Mg3Y3AuSi2 in P-62m, No. 189 was studied in PBEsol, where its bulk modulus B_0 equals 79 GPa.
LaTa2Ge2 in I4/mmm, No. 139 was studied in r2SCAN, where its bulk modulus B_0 equals 126 GPa.
MgZrCoIn in F-43m, No. 216 was studied in r2SCAN, where its bulk modulus B_0 equals 113 GPa.
ordered Ba0.25Ca0.75Se in Pm-3m, No. 221 was studied in r2SCAN, where its bulk modulus B_0 equals 47 GPa.
CoIn in P6/mmm, No. 191 was studied in r2SCAN, where its bulk modulus B_0 equals 101 GPa.
Within PBEsol, Reuss's bound at 300 K, on the crystal relaxed again in that, MAX-phase Ti2GeC is found to have a bulk modulus B_0 of 161 GPa. In experiments on it, the bulk modulus is 211 GPa (298 K, compression).
delta′-niobium nitride in P6_3/mmc, No. 194 was studied in r2SCAN, where its bulk modulus B_0 equals 334 GPa. In the lab, NbN (hexagonal epsilon-NbN, P63/mmc) shows a bulk modulus of 373.3 GPa (ceramic, 300 K, ultrasonic interferometry).
Within LDA, RbInBiH in P3m1, No. 156 is found to have a bulk modulus B_0 of 24 GPa.
Within r2SCAN, Mo3Mn3B4 in Amm2, No. 38 is found to have a bulk modulus B_0 of 250 GPa.
Y2RuB6 in Pbam, No. 55 was studied in r2SCAN, where its bulk modulus B_0 equals 206 GPa.
Within PBEsol, W3As4 in I4/mmm, No. 139 is found to have a bulk modulus B_0 of 159 GPa.
NZP-type SrTi4(PO4)6 was studied in r2SCAN, where its bulk modulus B_0 equals 68 GPa.
Within r2SCAN, Ca10Ge6F in I-42m, No. 121 is found to have a bulk modulus B_0 of 44 GPa.
Within r2SCAN, CoNi2Al4 in R-3m, No. 166 is found to have a bulk modulus B_0 of 156 GPa.
Within r2SCAN, Nd5Ru19P12 in P-62m, No. 189 is found to have a bulk modulus B_0 of 215 GPa.
Within r2SCAN, La5Au4In in P4/mmm, No. 123 is found to have a bulk modulus B_0 of 67 GPa.
SnNb3(PO4)6 in R3, No. 146 was studied in r2SCAN, where its bulk modulus B_0 equals 65 GPa.
Within r2SCAN, CaAuIn2 in Cmcm, No. 63 is found to have a bulk modulus B_0 of 64 GPa.
PdCd2Ga in Fmmm, No. 69 was studied in HSE06, where its bulk modulus B_0 equals 80 GPa.
Cr2Ti3Nb(PO4)6 in P1, No. 1 was studied in r²SCAN+U, where its bulk modulus B_0 equals 129 GPa.
Ca3Y2Hf7Al2Te5 in I4/mmm, No. 139 was studied in PBEsol, where its bulk modulus B_0 equals 69 GPa.
Within r2SCAN, Mn4Pd3Zn in Pmmm, No. 47 is found to have a bulk modulus B_0 of 126 GPa.
Within r2SCAN, TaGaSn in P4/nmm, No. 129 is found to have a bulk modulus B_0 of 125 GPa.
Within r2SCAN, Ag2HfS3 in Cmce, No. 64 is found to have a bulk modulus B_0 of 77 GPa.
Within r2SCAN, ZrCoNiZn in F-43m, No. 216 is found to have a bulk modulus B_0 of 151 GPa.
Within r2SCAN, CaZn3O4 in Cm, No. 8 is found to have a bulk modulus B_0 of 123 GPa.
Within r2SCAN, CrMn3Co4 in I4/mmm, No. 139 is found to have a bulk modulus B_0 of 160 GPa.
Within PBEsol, Zr2RhZn in Fm-3m, No. 225 is found to have a bulk modulus B_0 of 146 GPa.
TaPdSi in Pnma was studied in r2SCAN, where its bulk modulus B_0 equals 220 GPa.
Within r²SCAN+rVV10, C26H22N4O6 in P-1, No. 2 is found to have a bulk modulus B_0 of 17 GPa.
Within SevenNet-l3i5 (machine-learned potential), Ba2Zn3Ag in R-3m, No. 166 is found to have a bulk modulus B_0 of 33 GPa.
Hf3Rh4Al8 in Fm-3m, No. 225 was studied in r2SCAN, where its bulk modulus B_0 equals 165 GPa.